{"compound": "VO (vanadium oxide)", "space_group": "Pmmn", "method": "r2SCAN+rVV10, averaged at 300 K", "mean hole effective mass mh* [m_e]": 3.53}
{"compound": "intermetallic TiRh7", "space_group": "Fm-3m", "method": "r2SCAN, from the optical spectrum", "ħω_p (Drude) [eV]": 7.11}
{"compound": "KNaSn2Br6", "space_group": "R3", "method": "at 0 K, r2SCAN+rVV10", "largest clamped electro-optic coefficient [pm/V]": 78.93, "largest n³r at constant strain [pm/V]": 665.5, "best-direction ratio of clamped n³r to the dielectric constant along the field [pm/V]": 28.36}
{"compound": "Sr6Sn2NF", "space_group": "Fm-3m", "method": "PBE", "mass density [g cm⁻³]": 4.57, "decomposition energy (negative if stable) [meV per atom]": -50, "cohesive energy per atom [eV atom⁻¹]": 3.41, "total density of states (TDOS) at EF [per eV per atom]": 0.01}
{"compound": "GeTiSn2O8", "space_group": "R3m", "method": "MS2", "remark": "doubtful: it includes the strain energy of another functional's geometry", "ΔEf [eV atom⁻¹]": -1.75}
{"compound": "Na2ZnGeS4", "space_group": "I-4", "method": "r2SCAN+rVV10", "net magnetic moment μ [Bohr magnetons per atom]": 0.00}
{"compound": "Na2La2Ti3O10", "space_group": "I4/mmm", "method": "r²SCAN", "electronic dielectric constant": 4.64, "min. optical phonon freq. [cm^-1]": 51, "highest zone-centre vibrational frequency including the LO shift [cm^-1]": 923, "dielectric factor 1/ε∞ − 1/ε0 in the Fröhlich coupling": 0.207}
{"compound": "SrSi2 (strontium silicide)", "space_group": "P6/mmm", "method": "MACE-MPA-0 (machine-learned potential)", "ΔEf [eV atom⁻¹]": -0.32, "experiment": "SrSi2 (I41/amd): formation enthalpy = -120.9 kJ/mol, or -0.4177 eV/atom (298 K, Knudsen effusion mass spectrometry and weight loss)"}
{"compound": "Ca2TiO4 (calcium titanium oxide)", "space_group": "P21", "method": "r²SCAN", "net magnetic moment μ [Bohr magnetons per atom]": 0.00}
{"compound": "Sc6NiSi2", "space_group": "I4/mcm", "method": "PBE", "theoretical band-gap energy [eV]": 0.00}
{"compound": "Mg3CdS4 (magnesium cadmium sulfide)", "space_group": "Pmn21", "method": "PBEsol, on the structure from HSE06, of the electrons alone, at long wavelengths", "PBEsol refractive index": 2.136, "Δn (PBEsol)": 0.026}
{"compound": "VMnAs (vanadium manganese arsenide)", "space_group": "P4/nmm", "method": "r²SCAN", "net magnetic moment μ [Bohr magnetons per atom]": 0.00}
{"compound": "BaIn2Te4 (barium indium telluride)", "space_group": "I422", "method": "r²SCAN", "bulk modulus [GPa]": 22}
{"compound": "intermetallic ThZn2", "space_group": "P6/mmm", "method": "r²SCAN", "average volume per atom [Å3/atom]": 21.4, "experiment": "volume = 21.71 Å³/atom (diffraction)"}
{"compound": "UBe2Si2 (uranium beryllium silicide)", "space_group": "C2/m", "method": "r²SCAN", "average volume per atom [Å3/atom]": 16.0}
{"compound": "rutile SnO2", "method": "r2SCAN+rVV10", "net magnetic moment μ [Bohr magnetons per atom]": 0.00}